## cubic Mg₂₄Ni₇PdO₃₂ (Pm3̄m, No. 221)
r²SCAN+U results
largest atomic moment: 1.65 μB
magnetisation: 0.00 T

## tetragonal Ni₄Pd₄Pt (I4/mmm, No. 139)
hybrid DFT (HSE06) results
calculated band gap: 0.00 eV

## tetragonal CuIn₂AsS₂ (I4̄m2, No. 119), temperature: 300, mass of: S, mass: 75.0
Boltzmann equation in the hybrid HSE06, with S's mass set to 75 results
mean lattice thermal conductivity at 300 K by the Boltzmann equation in HSE06, with one element's mass changed: 5.25 W/(m K)
lattice thermal conductivity in its best direction at 300 K by the Boltzmann equation in HSE06, with one element's mass changed: 5.49 W/(m K)
lattice thermal conductivity in its worst direction at 300 K by the Boltzmann equation in HSE06, with one element's mass changed: 4.79 W/(m K)
ratio of the best direction's lattice thermal conductivity to the worst's at 300 K by the Boltzmann equation in HSE06, with one element's mass changed: 1.15
mean lattice thermal conductivity with one isotope of each element at 300 K by the Boltzmann equation in HSE06, with one element's mass changed: 5.26 W/(m K)
mean width of the phonons, as a share of their frequency, at 300 K by the Boltzmann equation in HSE06, with one element's mass changed: 3.33 %

## tetragonal zinc indium telluride (P4̄2m, No. 111)
r²SCAN+SOC results
remark: The undoped crystal's own electrons and holes change the coefficient by 10 μV/K or more up to 10¹⁸ per cm³ at 900 K, and the second set's often at heavier doping and lower temperature too. Those values hang on the gap, and on giving electrons and holes the same relaxation time. r2SCAN usually makes a gap too narrow. HSE06 gives these bands a gap of 1.23 eV
undoped conductivity over relaxation time (600 K): 0.00045 ×10¹⁸ per Ω m s
undoped conductivity over relaxation time (900 K): 0.020 ×10¹⁸ per Ω m s

## triclinic C₁₁H₁₀Cl₂N₂O₄ (P1̄, No. 2)
r²SCAN+rVV10 results
energy above hull: 280 meV/atom
cohesive energy: 4.88 eV/atom
density: 1.67 g/cm³

## triclinic C₂₂H₁₆O (P1̄, No. 2)
r²SCAN+rVV10 shifted to the HSE06 gap results
calculated onset above band gap: 0.00 eV
onset of direct absorption at 10 per μm: 2.76 eV
direct absorption at 589 nm: 0.00 per μm
efficiency of an ideal solar cell 0.5 μm thick by direct absorption: 7.5 %

## β-V2N (P-31m)
DFT (r2SCAN) results
superconducting gap: 0.17 meV
gap spread: 72 %
London penetration depth: 67 nm
coherence length: 250 nm
Sommerfeld coefficient with phonon enhancement: 5.4 mJ/(K² mol of formula units)
states of both spins at Fermi level: 0.53 per eV per atom

## rhombohedral BiMoF₆ (R3̄, No. 148)
r²SCAN+U and HSE06 results
electronic permittivity: 2.66
ionic permittivity: 5.36
refractive index: 1.63
birefringence: 0.048
reflectance below the gap: 0.058
electronic polarisability: 11.0 Å³ per formula unit

## SrIrP (P213), (110) surface, ending in half a plane of Sr over SrIrP
DFT (r2SCAN) results
work function: 2.19 eV

## tetragonal RhPtAl₂ (P4/mmm, No. 123)
HSE12s results
density of states within about 0.2 eV of the Fermi level: 0.207 states/eV per atom
mean Fermi velocity: 10.49 10⁵ m/s

## amorphous TiO2, interstitial Br
hybrid DFT (HSE06) results
remark: this method missed its lab check; a learned potential made the glass
standard deviation over sites of the vertical level above valence band (charge 0 to +1): 0.40 eV
standard deviation over sites of the vertical level above valence band (charge 0 to -1): 0.28 eV
standard deviation over sites of the vertical level above valence band (charge -1 to 0): 0.24 eV

## orthorhombic Ba₂BiInSe₅ (Cmc2₁, No. 36)
hybrid DFT (HSE06) results
volume: 31.0 Å³ per atom
observed: volume 30.29 Å³/atom (293 K, diffraction)